* calcium palladium antimonide (CaPd6Sb) in P4/mmm: DFT-r2SCAN shear modulus 44.3 GPa, Young's modulus 119 GPa, Poisson ratio 0.35, density 9.98 g/cm³, hydrostatic bulk modulus 130 GPa, universal anisotropy index 0.74
* Al2Te2Se in Cc: DFT-HSE06 calculated least direct gap 2.18 eV, calculated band gap with spin-orbit coupling 2.07 eV
* strontium magnesium antimonide (SrMg2Sb2) in P-3m1, C dopant on a Sb site, at the allowed chemical potentials that minimize its formation energy: r2SCAN+rVV10 with HSE06 band edges formation energy with Fermi level at valence band top (charge 0) 3.05 eV, formation energy with Fermi level at valence band top (charge -1) 3.09 eV
* intermetallic CaHf2Pd9 in P4/mmm: DFT-r2SCAN reflectance (450 nm) 62 %, reflectance (550 nm) 59 %, reflectance (633 nm) 55 %, reflectance (650 nm) 55 %
* (103) BaLuCuFeO5 surface in P4mm, top layer a half layer of O, then Ba, O and Fe: r2SCAN+U work function 4.56 eV
* lanthanum tin sulfide (La2SnS5) in Pbam, (010) slab: r2SCAN+rVV10 surface ionization energy 5.93 eV
* YIn3 deposited on CdS (000-1): DFT-r2SCAN interface energy -0.50 J/m²
* Mg2Co3MnS8 in R-3m: DFT-r2SCAN elastic constant (C11) 161 GPa, elastic constant (C12) 63.7 GPa, elastic constant (C13) 58.6 GPa, elastic constant (C33) 155 GPa, elastic constant (C44) 22.7 GPa, elastic constant (C14) 13.0 GPa
* SrSeO3 in P1: DFT-r2SCAN nearest neighbours (Se–O) 1.67 Å, nearest neighbours (Sr–O) 2.42 Å
* strontium zinc oxide (SrZnO2) in Pnma, under 8 GPa pressure: DFT-HSE06 calculated smallest direct gap 4.066 eV; vs experiment: SrZnO2 (Pnma): band gap = 3.95 eV (nanostructure, optical absorption edge)
* MgHf3N in Cmcm: DFT-r2SCAN formation energy -0.74 eV per atom
* C15H9Br2NO3 in P-1: DFT-HSE06 calculated least direct gap 2.54 eV, calculated band gap with spin-orbit coupling 2.49 eV